With DFT (PBEsol), we obtain for tetragonal VFeGa intermetallic [I4mm] (remark: without LO-TO splitting) a top optical phonon of 362 cm⁻¹.
With DFT (PBEsol), we obtain for orthorhombic NiAgAl intermetallic [Cmcm] (cell parameters taken from NiCuAl) (remark: without LO-TO splitting) a top optical phonon of 429 cm⁻¹.
Calculations on rhombohedral Li6UO6 (hexalithium uranate) [R-3m] (+3% biaxial strain parallel to (0001)) with r2SCAN+D4 (remark: without LO-TO splitting) yield a top optical phonon of 703 cm⁻¹.
Calculations on orthorhombic LaV2CoIr intermetallic [Cmcm] with DFT (PBEsol) (remark: without LO-TO splitting) yield a top optical phonon of 334 cm⁻¹.
With PET-OMat-S (machine-learned potential), we obtain for Mg3VO4 [P2/c] (-3.6% biaxial strain in the (100) plane, other dimensions held) (remark: without LO-TO splitting) a top optical phonon of 610 cm⁻¹.
As measured, unstrained YVO4 (I41/a) has a highest zone-centre phonon of 828 cm⁻¹ (Raman scattering). Calculations on scheelite-type yttrium orthovanadate (-3% biaxial strain parallel to (100)) with r2SCAN meta-GGA (remark: without LO-TO splitting) yield a top optical phonon of 873 cm⁻¹.
With DFT (PBEsol), we obtain for rhombohedral calcium scandium titanium oxide (CaSc2TiO6) [R-3] (remark: without LO-TO splitting) a top optical phonon of 634 cm⁻¹.
With PET-MAD-S 1.6 (machine-learned potential), we obtain for TiTaNbIr [F-43m] (remark: without LO-TO splitting) a top optical phonon of 235 cm⁻¹.
Calculations on Pb4CdSe2Te3 [R3m] with DFT (PBEsol) (remark: without LO-TO splitting) yield a top optical phonon of 140 cm⁻¹.
With DFT (PBEsol), we obtain for orthorhombic Ru (ruthenium) [Fmm2] (remark: without LO-TO splitting) a top optical phonon of 272 cm⁻¹.
Calculations on triclinic C20H14F4O4 [P-1] (at p = 0.5 GPa) with r2SCAN+D3(BJ) (remark: without LO-TO splitting) yield a top optical phonon of 3252 cm⁻¹.
Calculations on trigonal magnesium zinc oxide (Mg2ZnO3) [P3m1] (at p = 3 GPa) with DFT (PBEsol) (remark: without LO-TO splitting) yield a top optical phonon of 648 cm⁻¹.
Calculations on orthorhombic Rb2HgBi intermetallic [Cmcm] with DFT (PBEsol) (remark: without LO-TO splitting) yield a top optical phonon of 104 cm⁻¹.
With DFT (PBEsol), we obtain for Ca2LaPt2PdGa3 [Amm2] (remark: without LO-TO splitting) a top optical phonon of 228 cm⁻¹.
With r2SCAN meta-GGA, we obtain for monoclinic In4N2PSb [Cm] (remark: without LO-TO splitting) a top optical phonon of 508 cm⁻¹.
Calculations on tetragonal barium titanium oxide (Ba3TiO5) [I4/mcm] with r2SCAN meta-GGA (remark: has imaginary modes; without LO-TO splitting) yield a top optical phonon of 771 cm⁻¹.
Calculations on monoclinic strontium cerium protactinium nitride (Sr3Ce2PaN6) [C2/m] with r2SCAN meta-GGA (remark: without LO-TO splitting) yield a top optical phonon of 543 cm⁻¹.
With r2SCAN meta-GGA, we obtain for tetragonal lutetium silver oxide (LuAgO) [P4/nmm] (remark: without LO-TO splitting) a top optical phonon of 576 cm⁻¹.
With r2SCANh, we obtain for orthorhombic TiB2O5 [Amm2] (remark: without LO-TO splitting) a top optical phonon of 1432 cm⁻¹.
With MACE-MPA-0 (machine-learned potential), we obtain for tetragonal Na2GeMoN4 [I-4] (remark: without LO-TO splitting) a top optical phonon of 819 cm⁻¹.
With PET-MAD-S 1.6+D3(BJ) (machine-learned potential), we obtain for InBN2 [I-42d] (remark: without LO-TO splitting) a top optical phonon of 871 cm⁻¹.
Calculations on orthorhombic potassium lithium oxide (K3LiO2) [Ibam] with HSE06 hybrid DFT (remark: without LO-TO splitting) yield a top optical phonon of 612 cm⁻¹.
With GFN1-xTB (tight binding), we obtain for SnSi6C [P3m1] (at 5 GPa) (remark: without LO-TO splitting) a top optical phonon of 532 cm⁻¹.
Calculations on orthorhombic Mo2RhIr intermetallic [Pmmm] with DFT (PBEsol) (remark: without LO-TO splitting) yield a top optical phonon of 222 cm⁻¹.